According to r2SCAN, ZrCo6Al5 (Cmmm, No. 65) has a ⟨q_Bader⟩(Zr) of 1.41 e, a ⟨q_Bader⟩(Co) of -1.74 e and a ⟨q_Bader⟩(Al) of 1.80 e.
At the r2SCAN level, Sr3Ga2O6(0 1 0) surface (P2_1/c, No. 14) shows an E_surf of 0.8 J m-2.
According to HSE06, Nb6AlBi (Pm-3, No. 200) (in the Nb6InBi lattice) has a DOS within ~0.2 eV of E_F of 1.017 states/eV per atom.
At the r²SCAN+rVV10 with HSE06 band edges level, a bilayer with MoxW1−xSe2 (x = 0.5) on top of HfSeS (remark: this method failed a lab check: barrier for holes) shows a hole barrier from the bottom layer into the top layer of -0.671 eV.
According to r²SCAN+rVV10, Ba2MgAl2As4 (C2/m) has a bulk modulus K of 51 GPa.
According to r2SCAN, CaO2 (I4/mmm, No. 139) has a V_zz(Ca) of 1.23 ×10²¹ V/m², an EFG asymmetry parameter η at the Ca site of 0.00, an unsigned quadrupole coupling constant (QCC) of Ca of 1.22 MHz, a highest nuclear quadrupole resonance frequency of calcium of 0.261 MHz, a V_zz(O) of 30.0 ×10²¹ V/m² and an EFG asymmetry parameter η at the O site of 0.00.
According to HSE03, TiCoNiAl (F-43m, No. 216) has a largest local magnetic moment (spin contribution) of 1.618 μ_B.
Experimentally, Sr2PrSbO6 (tetragonal) has a density of 6.02 g/cm³. At the r2SCAN level, Sr2PrSbO6 (P2_1/c, No. 14) shows a shear modulus μ of 64.7 GPa, a Young's modulus of 167 GPa, a Poisson ratio (ν) of 0.29, a mass per unit volume of 5.93 g cm⁻³, a bulk modulus −V(∂P/∂V) of 134 GPa and a universal elastic anisotropy index of 0.37.
At the HSE06 level, Rb2(OH)Br (P2_1/m, No. 11) shows a calculated direct band gap of 5.07 eV.
At the EAM (force field) level, Co4NiCu (P3m1, No. 156) shows a bulk modulus K of 167 GPa.
According to r²SCAN+rVV10, C10H14O3S2 (P2_1, No. 4) has a bulk modulus K of 13 GPa.
According to r²SCAN+rVV10, La3SnO (Pm-3m, No. 221) has a DOS(E_F) (with SOC) of 0.90 per eV per atom.
According to r²SCAN+rVV10 with HSE06 band edges, tetragonal OsAl2(001)/orthorhombic BiF3(010) has a hole barrier from the film into the substrate of 5.11 eV.
At the r2SCAN level, Y2TaMnSi2 (P-4m2) shows a R at λ = 450 nm of 46 %, a R at λ = 550 nm of 44 %, a R at λ = 633 nm of 44 % and a R at λ = 650 nm of 44 %.
At the r2SCAN level, Mn2AgSnS4 (I-4, No. 82) shows a formation energy from the elements of -0.7 eV/atom.
At the r2SCAN level, NiGe on a 4H-SiC(000-1) substrate shows an interfacial energy γ of 1.72 J m-2.
In experiments on MgSe (phase not stated), the cohesive energy is 662 kJ/mol (heats of formation). In experiments on MgSe (rock salt, Fm-3m), the density is 4.2 g/cm³. At the r²SCAN+rVV10 level, zinc-blende MgSe (F-43m) shows a mass per unit volume of 3.29 g cm⁻³ and a crystal binding energy relative to isolated atoms of 3.71 eV/atom.
At the r2SCAN level, Sc2PdS (Cmcm) shows a partial DOS of Sc 3d states at E_F per eV and Sc atom of 0.70, a partial DOS of Pd 4d states at E_F per eV and Pd atom of 0.13 and a partial DOS of S 3p states at E_F per eV and S atom of 0.050.
According to r2SCAN, TiNiCu (Pnma) has a ⟨q_Bader⟩(Ti) of 1.41 e, a ⟨q_Bader⟩(Ni) of -0.81 e and a ⟨q_Bader⟩(Cu) of -0.60 e.
At the r2SCAN level, ordered Rh2ZnSn0.5Si0.5 (P4/mmm, No. 123) shows a DOS at the Fermi level of 0.27 per eV per atom.
When Rb2Cd5As4 (Cmcm) is measured, the volume is 26.81 Å³/atom (200 K, diffraction). According to r²SCAN+rVV10, Rb2Cd5As4 (Cmcm, No. 63) has a V/N of 27 A^3/atom.
At the r2SCAN level, Sr2Cu6Al3 (R-3c, No. 167) shows a ⟨q_Bader⟩(Sr) of 1.34 e, a ⟨q_Bader⟩(Cu) of -1.01 e and a ⟨q_Bader⟩(Al) of 1.12 e.
At the r²SCAN+rVV10 level, cubic La(100) deposited on orthorhombic Bi2MoO6(100) shows a shortest interatomic distance across the interface of 2.22 Å and a dipole-induced potential shift at the interface of -1.99 eV.
At the MACE-MPA-0 (machine-learned potential) level, YFe2SiP (I4mm, No. 107) shows a lowest ω_opt(Γ) (< 0 if imaginary) of 136.5 cm^-1.